First-principles data

With PET-OMAD-S (machine-learned potential), we obtain for Cu2Pt (space group Immm) a lowest zone-center optical phonon frequency (negative if imaginary) of 128.9 cm⁻¹, an αV/3 (300 K) of 15.21 ppm/°C, a macroscopic Grüneisen parameter at 300 K of 2.707, a heat capacity at constant pressure (300 K) of 74.01 J/(mol K) and a 298.15 K entropy of 107.40 J/(mol K).
Calculations on Hg2Pt (space group P4/mmm) with PBEsol yield a lowest zone-center optical phonon frequency (negative if imaginary) of 51.69 cm⁻¹, an αV/3 (300 K) of 9.925 ppm/°C, a basal-plane linear expansion coefficient α⊥ at 300 K of 12.83 ppm/°C, a linear expansion coefficient α∥c at 300 K of 4.119 ppm/°C, a macroscopic Grüneisen parameter at 300 K of 1.633 and a heat capacity at constant pressure (300 K) of 75.21 J/(mol K).
Calculations on AlCuIr2 (space group P4/mmm) with PET-OMAD-S (machine-learned potential) yield a lowest zone-center optical phonon frequency (negative if imaginary) of 74.68 cm⁻¹, an αV/3 (300 K) of 9.682 ppm/°C, a macroscopic Grüneisen parameter at 300 K of 2.291, a heat capacity at constant pressure (300 K) of 93.64 J/(mol K) and a 298.15 K entropy of 126.08 J/(mol K).
With PBEsol, we obtain for AgLaSb2 (space group P4/nmm) a lowest zone-center optical phonon frequency (negative if imaginary) of 54.33 cm⁻¹, an αV/3 (300 K) of 13.66 ppm/°C, a macroscopic Grüneisen parameter at 300 K of 1.765, a heat capacity at constant pressure (300 K) of 100.40 J/(mol K) and a 298.15 K entropy of 176.56 J/(mol K). Experimentally, AgLaSb2 (P4/nmm) has a linear thermal expansion coefficient of 15 10⁻⁶/K (single crystal, 300 K, capacitive dilatometry of Bud'ko et al.).
Calculations on wurtzite MgSe with PBEsol yield a lowest zone-center optical phonon frequency (negative if imaginary) of 53.69 cm⁻¹, an αV/3 (300 K) of 4.050 ppm/°C, a macroscopic Grüneisen parameter at 300 K of 0.399, a heat capacity at constant pressure (300 K) of 46.08 J/(mol K) and a 298.15 K entropy of 66.84 J/(mol K). Experiment gives MgSe (phase not stated) a standard entropy of 62.8 J/(mol K) (298 K). Experiment gives MgSe (rock salt, Fm-3m) a heat capacity of 47.98 J/(mol K) (298 K).
With PET-OMAD-S (machine-learned potential), we obtain for Be2CaAs2 (space group P-3m1) a lowest zone-center optical phonon frequency (negative if imaginary) of 92.83 cm⁻¹, an αV/3 (300 K) of 11.72 ppm/°C, a basal-plane linear expansion coefficient α⊥ at 300 K of 11.91 ppm/°C, a linear expansion coefficient α∥c at 300 K of 11.35 ppm/°C, a macroscopic Grüneisen parameter at 300 K of 1.232 and a heat capacity at constant pressure (300 K) of 108.40 J/(mol K).
With PBEsol, we obtain for Al2PN (space group P-4m2) a lowest zone-center optical phonon frequency (negative if imaginary) of 209.7 cm⁻¹, an αV/3 (300 K) of 3.743 ppm/°C, a macroscopic Grüneisen parameter at 300 K of 0.655, a heat capacity at constant pressure (300 K) of 76.04 J/(mol K) and a 298.15 K entropy of 67.60 J/(mol K).
Calculations on SrP (space group P-62m) with PBEsol yield a lowest zone-center optical phonon frequency (negative if imaginary) of 104.9 cm⁻¹, an αV/3 (300 K) of 11.89 ppm/°C, a macroscopic Grüneisen parameter at 300 K of 1.234, a heat capacity at constant pressure (300 K) of 47.30 J/(mol K) and a 298.15 K entropy of 67.02 J/(mol K).
Calculations on AlIn2P3 (space group P3m1) with PBEsol yield a lowest zone-center optical phonon frequency (negative if imaginary) of 47.72 cm⁻¹, an αV/3 (300 K) of 3.695 ppm/°C, a macroscopic Grüneisen parameter at 300 K of 0.519, a heat capacity at constant pressure (300 K) of 132.42 J/(mol K) and a 298.15 K entropy of 172.38 J/(mol K).
With PET-OMAD-S (machine-learned potential), we obtain for SnGaCaH (space group P3m1) a lowest zone-center optical phonon frequency (negative if imaginary) of 134.4 cm⁻¹, an αV/3 (300 K) of 16.73 ppm/°C, a basal-plane linear expansion coefficient α⊥ at 300 K of 17.41 ppm/°C, a linear expansion coefficient α∥c at 300 K of 15.37 ppm/°C, a macroscopic Grüneisen parameter at 300 K of 1.224 and a heat capacity at constant pressure (300 K) of 83.08 J/(mol K).
Calculations on Zn3STe2 (space group I-4m2) with PET-OMAD-S (machine-learned potential) yield a lowest zone-center optical phonon frequency (negative if imaginary) of 50.38 cm⁻¹, an αV/3 (300 K) of 9.978 ppm/°C, a macroscopic Grüneisen parameter at 300 K of 1.048, a heat capacity at constant pressure (300 K) of 143.28 J/(mol K) and a 298.15 K entropy of 224.28 J/(mol K).
With PET-OMAD-S (machine-learned potential), we obtain for MgZnO2 (space group P3m1) a lowest zone-center optical phonon frequency (negative if imaginary) of 122.4 cm⁻¹, an αV/3 (300 K) of 3.680 ppm/°C, a macroscopic Grüneisen parameter at 300 K of 0.518, a heat capacity at constant pressure (300 K) of 77.52 J/(mol K) and a 298.15 K entropy of 77.12 J/(mol K).
With PBE, we obtain for wurtzite BeS a lowest zone-center optical phonon frequency (negative if imaginary) of 161.4 cm⁻¹, an αV/3 (300 K) of 6.397 ppm/°C, a basal-plane linear expansion coefficient α⊥ at 300 K of 6.578 ppm/°C, a linear expansion coefficient α∥c at 300 K of 6.035 ppm/°C, a macroscopic Grüneisen parameter at 300 K of 0.856 and a heat capacity at constant pressure (300 K) of 36.68 J/(mol K). Experiment gives BeS (F-43m) a heat capacity of 34 J/(mol K) (298 K).
Calculations on NaScSe2 (space group R-3m) with PBEsol yield a lowest zone-center optical phonon frequency (negative if imaginary) of 129.5 cm⁻¹, an αV/3 (300 K) of 17.92 ppm/°C, a basal-plane linear expansion coefficient α⊥ at 300 K of 14.85 ppm/°C, a linear expansion coefficient α∥c at 300 K of 24.06 ppm/°C, a macroscopic Grüneisen parameter at 300 K of 1.410 and a heat capacity at constant pressure (300 K) of 97.08 J/(mol K).
With PBEsol, we obtain for cubic Laves phase Ni2Hf a lowest zone-center optical phonon frequency (negative if imaginary) of 88.06 cm⁻¹, an αV/3 (300 K) of 12.51 ppm/°C, a macroscopic Grüneisen parameter at 300 K of 2.463, a heat capacity at constant pressure (300 K) of 73.68 J/(mol K) and a 298.15 K entropy of 107.40 J/(mol K).
Calculations on TiNb2C3 (space group Immm) with PET-OMAD-S (machine-learned potential) yield a lowest zone-center optical phonon frequency (negative if imaginary) of 174.6 cm⁻¹, an αV/3 (300 K) of 7.246 ppm/°C, a macroscopic Grüneisen parameter at 300 K of 1.995, a heat capacity at constant pressure (300 K) of 111.06 J/(mol K) and a 298.15 K entropy of 102.06 J/(mol K).